DFT results

r2SCAN+rVV10 predicts that the Ag-Bi compound AgBi₃ [#6] has a volume of 31 A^3/atom.

DFT (PBEsol) predicts that the Ni-Al compound Ni₈Al [#139] has a volume of 11 A^3/atom.

PET-MAD-S 1.6 (machine-learned potential) predicts that ScAsTe [#129] has a volume of 22 A^3/atom.

r2SCAN+rVV10 gives Ba₂LaPdO₆ (barium lanthanum palladium oxide) [#225] a volume of 16 A^3/atom.

DFT (LDA) predicts that Cs2GeF4Br2 [I4/mmm] has a volume of 26 A^3/atom.

DFT (r2SCAN) predicts that Ti₈Al₄C₃O [#164] has a volume of 14 A^3/atom.

r2SCAN+U predicts that PdTiO₂ (palladium titanium oxide) [#51] has a volume of 13 A^3/atom.

r2SCAN+rVV10 gives C₆H₁₆F₄N₂Si [#4] a volume of 8 A^3/atom. Experimentally, it has a volume of 8.25 Å³/atom (120 K, diffraction).